DFT results

Crystal, Space group, Functional, Remark, Result, expt.
Ca3CdF8, Pm-3m, "a hybrid's calculation of manganese's light (HSE06 ΔSCF on r2SCAN+U's structure, scaled to measurement)", -, energy of Mn²⁺'s emission 2.42 eV, -
GdScO3, P63/mmc, DFT-r2SCAN, -, bulk over shear modulus 2.24; longitudinal sound speed 6.56 km/s; transverse sound speed 3.47 km/s; mean sound speed 3.88 km/s; Debye temperature 480 K; minimum lattice thermal conductivity 1.3 W/(m K), "GdScO3 (Pnma): longitudinal speed of sound = 6.567 km/s, transverse speed of sound = 3.55 km/s (averaged as for a polycrystal, from the elastic constants)"
Sr2ZnN2(001) [I4/mmm] on top of SnO(001) [P4/nmm], -, r2SCAN+rVV10 with HSE06 band edges, -, valence offset (film less substrate) 0.0234 eV; conduction offset (film less substrate) 1.40 eV, -
W3Se5Te, Cm, GFN1-xTB (tight binding), doubtful: it relaxed to a cell whose proportions differ from the given one's by over 8%, computed band gap 1.0 eV, -